Simulation summary

## Sc₄PdGa₂Al (No. 166)
r²SCAN results
unscreened Drude plasma energy: 3.41 eV
lowest of the three principal unscreened plasma energies: 3.29 eV
lowest-energy plasmon: 13.56 eV
total solar absorptance of an opaque surface: 47 %
daylight transmittance of a 10 nm film: 27 %
spectral width of the hyperbolic regime: 0.00 eV

## Sr₂Pt₄AgZn₃ (No. 115)
r²SCAN results
unscreened Drude plasma energy: 3.73 eV
lowest of the three principal unscreened plasma energies: 3.39 eV
plasmonic figure of merit −ε′/ε″ at 633 nm: 0.25
total solar absorptance of an opaque surface: 40 %
daylight transmittance of a 10 nm film: 28 %
spectral width of the hyperbolic regime: 0.00 eV

## Ta2NbW3Mo6 (Immm)
r²SCAN results
unscreened Drude plasma energy: 7.19 eV
lowest of the three principal unscreened plasma energies: 7.11 eV
lowest-energy plasmon: 15.14 eV
plasmonic figure of merit −ε′/ε″ at 633 nm: 0.13
total solar absorptance of an opaque surface: 35 %
daylight transmittance of a 10 nm film: 20 %

## SrCuAl₂Si (No. 107)
r²SCAN results
unscreened Drude plasma energy: 4.43 eV
lowest of the three principal unscreened plasma energies: 2.40 eV
lowest-energy plasmon: 13.98 eV
total solar absorptance of an opaque surface: 46 %
daylight transmittance of a 10 nm film: 19 %
spectral width of the hyperbolic regime: 0.42 eV

## SrRuSb2 (P4/nmm)
r²SCAN+rVV10 results
unscreened Drude plasma energy: 4.92 eV
lowest of the three principal unscreened plasma energies: 0.89 eV
lowest-energy plasmon: 14.21 eV
plasmonic figure of merit −ε′/ε″ at 633 nm: 0.47
total solar absorptance of an opaque surface: 43 %
daylight transmittance of a 10 nm film: 39 %

## ScHf₅ (No. 8)
r²SCAN results
unscreened Drude plasma energy: 3.43 eV
lowest of the three principal unscreened plasma energies: 3.16 eV
lowest-energy plasmon: 8.94 eV
total solar absorptance of an opaque surface: 43 %
daylight transmittance of a 10 nm film: 18 %
spectral width of the hyperbolic regime: 0.00 eV

## MgPdAu2 (I-4m2)
r²SCAN results
unscreened Drude plasma energy: 6.68 eV
lowest of the three principal unscreened plasma energies: 5.78 eV
plasmonic figure of merit −ε′/ε″ at 633 nm: 0.61
total solar absorptance of an opaque surface: 33 %
daylight transmittance of a 10 nm film: 33 %
spectral width of the hyperbolic regime: 0.00 eV

## Pd₂Au₂Sn (No. 74)
r²SCAN results
unscreened Drude plasma energy: 6.05 eV
lowest of the three principal unscreened plasma energies: 5.39 eV
plasmonic figure of merit −ε′/ε″ at 633 nm: 0.50
total solar absorptance of an opaque surface: 33 %
daylight transmittance of a 10 nm film: 33 %
spectral width of the hyperbolic regime: 0.00 eV

## La₂Mg₄PdPt (No. 38)
r²SCAN results
unscreened Drude plasma energy: 3.21 eV
lowest of the three principal unscreened plasma energies: 2.17 eV
lowest-energy plasmon: 11.05 eV
plasmonic figure of merit −ε′/ε″ at 633 nm: 0.32
total solar absorptance of an opaque surface: 39 %
daylight transmittance of a 10 nm film: 25 %

## tantalum(IV) selenide (No. 166)
r²SCAN+rVV10 results
unscreened Drude plasma energy: 4.37 eV
lowest of the three principal unscreened plasma energies: 1.69 eV
lowest-energy plasmon: 20.70 eV
plasmonic figure of merit −ε′/ε″ at 633 nm: 0.20
total solar absorptance of an opaque surface: 54 %
experiment: TaSe2 (P63/mmc): plasma energy 0.746 eV (along c, from the spectral weight below 2,000 cm⁻¹, by infrared reflectivity, on a single crystal)

## CaY₂Zr₃N₆ (No. 12)
r²SCAN results
unscreened Drude plasma energy: 5.08 eV
lowest of the three principal unscreened plasma energies: 4.92 eV
lowest-energy plasmon: 1.96 eV
width of the transparency window above the plasmon: 0.74 eV
plasmonic figure of merit −ε′/ε″ at 633 nm: 0.06
total solar absorptance of an opaque surface: 45 %

## Y8SiTe3Se3 (R-3m)
r²SCAN+rVV10 results
unscreened Drude plasma energy: 2.37 eV
lowest of the three principal unscreened plasma energies: 1.81 eV
lowest-energy plasmon: 15.66 eV
plasmonic figure of merit −ε′/ε″ at 633 nm: 0.10
total solar absorptance of an opaque surface: 53 %
daylight transmittance of a 10 nm film: 54 %

## CaPd6As4 (P-6m2)
r²SCAN results
unscreened Drude plasma energy: 3.42 eV
lowest of the three principal unscreened plasma energies: 3.05 eV
lowest-energy plasmon: 16.59 eV
plasmonic figure of merit −ε′/ε″ at 633 nm: 0.38
total solar absorptance of an opaque surface: 42 %
daylight transmittance of a 10 nm film: 38 %

## YCu₂Al₉ (No. 141)
r²SCAN results
unscreened Drude plasma energy: 4.54 eV
lowest of the three principal unscreened plasma energies: 3.99 eV
lowest-energy plasmon: 15.48 eV
plasmonic figure of merit −ε′/ε″ at 633 nm: 0.94
total solar absorptance of an opaque surface: 21 %
daylight transmittance of a 10 nm film: 13 %

## Ti2NbAlC (P4/mmm)
r²SCAN results
unscreened Drude plasma energy: 2.18 eV
lowest of the three principal unscreened plasma energies: 2.11 eV
lowest-energy plasmon: 17.60 eV
total solar absorptance of an opaque surface: 48 %
daylight transmittance of a 10 nm film: 21 %
spectral width of the hyperbolic regime: 0.00 eV

## ordered Zr₀.₅Ti₁.₅C (No. 164)
r²SCAN results
unscreened Drude plasma energy: 2.51 eV
lowest of the three principal unscreened plasma energies: 2.23 eV
lowest-energy plasmon: 16.63 eV
total solar absorptance of an opaque surface: 52 %
daylight transmittance of a 10 nm film: 38 %
spectral width of the hyperbolic regime: 0.00 eV

## V₃CP (No. 62)
r²SCAN results
unscreened Drude plasma energy: 2.74 eV
lowest of the three principal unscreened plasma energies: 2.62 eV
lowest-energy plasmon: 21.90 eV
plasmonic figure of merit −ε′/ε″ at 633 nm: 0.03
total solar absorptance of an opaque surface: 39 %
daylight transmittance of a 10 nm film: 19 %

## ScZnSn₂ (No. 123)
r²SCAN results
unscreened Drude plasma energy: 6.81 eV
lowest of the three principal unscreened plasma energies: 6.10 eV
lowest-energy plasmon: 13.96 eV
plasmonic figure of merit −ε′/ε″ at 633 nm: 0.57
total solar absorptance of an opaque surface: 28 %
daylight transmittance of a 10 nm film: 20 %

## V₆PdGe (No. 200)
r²SCAN results
unscreened Drude plasma energy: 1.96 eV
total solar absorptance of an opaque surface: 36 %
daylight transmittance of a 10 nm film: 15 %
average imaginary part of the interband relative permittivity (800–2500 nm): 57

## CaRhZnGa₂ (No. 119)
r²SCAN results
unscreened Drude plasma energy: 5.48 eV
lowest of the three principal unscreened plasma energies: 4.78 eV
lowest-energy plasmon: 13.71 eV
plasmonic figure of merit −ε′/ε″ at 633 nm: 0.66
total solar absorptance of an opaque surface: 33 %
daylight transmittance of a 10 nm film: 42 %

## Mg2Ag8In (Imm2)
r²SCAN results
unscreened Drude plasma energy: 6.87 eV
lowest-energy plasmon: 7.33 eV
plasmonic figure of merit −ε′/ε″ at 633 nm: 3.1
total solar absorptance of an opaque surface: 16 %
daylight transmittance of a 10 nm film: 42 %
spectral width of the hyperbolic regime: 0.00 eV

## La3Rh7Zn2 (R-3m)
r²SCAN results
unscreened Drude plasma energy: 2.05 eV
lowest of the three principal unscreened plasma energies: 1.34 eV
lowest-energy plasmon: 10.80 eV
plasmonic figure of merit −ε′/ε″ at 633 nm: 0.18
total solar absorptance of an opaque surface: 37 %
daylight transmittance of a 10 nm film: 19 %

## Ta₅Nb₄Pd₂ (No. 12)
r²SCAN results
unscreened Drude plasma energy: 3.92 eV
lowest of the three principal unscreened plasma energies: 3.26 eV
lowest-energy plasmon: 20.50 eV
plasmonic figure of merit −ε′/ε″ at 633 nm: 0.33
total solar absorptance of an opaque surface: 33 %
daylight transmittance of a 10 nm film: 17 %

## V₃Zn₃C (No. 227)
r²SCAN results
unscreened Drude plasma energy: 1.43 eV
lowest-energy plasmon: 16.72 eV
total solar absorptance of an opaque surface: 43 %
daylight transmittance of a 10 nm film: 25 %
average imaginary part of the interband relative permittivity (800–2500 nm): 44